First-principles data

crystal; space group; case; experiment; functional; remark; calculated band gap [eV]
Ga2Ni4FeMn; P4/mmm, #123; +3% uniaxial strain along [001]; -; HISS; doubtful: it relaxed to a cell whose proportions differ from the given one's by over 8%; 0.00
BaIr2BP; I4mm; -; -; HSE06; -; 0.00
CoTi2O5; Cmcm; -; -; r²SCANh; -; 2.51
C10H8Br2Cl2N2Pd; P-1, #2; -; -; HSE06; -; 3.96
Zn4CoTi5; P4/mmm, #123; -; -; HSE06; -; 0.00
zinc-blende cadmium telluride; F-43m, #216; -; band gap 1.4 eV (298 K, direct); HSE06; -; 1.56
TiSc3B8; Cmmm, #65; -; -; r2SCAN; -; 0.00
C26H10N4O4; P-1, #2; -; -; HISS+SOC; -; 0.73
Ba(OH)Br·4H2O; P-1; -; -; HSE06; -; 5.67
In2Se5; C2/c, #15; -; -; r²SCAN+rVV10; -; 1.35
thio-LISICON Li4GeS4; -; on the r2SCAN structure; band gap 4.13 eV (orthorhombic); G0W0 from HSE06; -; 4.77
IrMgYb2O6; R-3, #148; -; -; HSE06; -; 1.05
C4H5BrN2O; P-1, #2; at 3 GPa; -; HSE06+D3(BJ); -; 4.65
β-cadmium(II) hydroxide; -; -; Cd(OH)2 (P-3m1): band gap 4.45 eV (nanostructure, 40 nm, optical absorption); DD-r²SCANH with spin-orbit coupling; -; 5.04
rhombohedral perovskite caesium germanium bromide; -; on the r2SCAN+rVV10 structure; -; CAM-B3LYP; -; 4.06
Ga4AgCuAs2S4; C222, #21; -; -; LDA; -; 0.00
ScFe2F9; P-3m1, #164; -; -; HSE06; -; 5.71
SnYbI4; P2/m, #10; -; -; HSE06; -; 2.42
RuLa4; I41/amd, #141; -; -; r²SCAN+rVV10; -; 0.00
CoCl2·H2O; Pna21; -; -; HSE06; -; 4.31
Ac2Ce3LaN6; C2/m, #12; -; -; HSE06; -; 0.00
Sb2Se2Te; R-3m, #166; -; -; HSE06+D3; -; 0.82
K4PdP2O8; P-1, #2; -; -; HSE06; -; 3.95
ScLuS2BrCl; Pmm2, #25; -; -; rVV10; -; 2.02